Computed values

Experiment gives AgBiS2 (P-3m1) a volume of 22.79 Å³/atom (diffraction). According to HSE06, AgBiS2 in Fd-3m, no. 227 has a V/N of 22.4 A^3/atom. According to PBE, InGaN2 in P3m1, no. 156 (in the unit cell of InAlN2) has a lowest optical phonon frequency at Γ (imaginary shown as negative) of 101.7 cm^-1.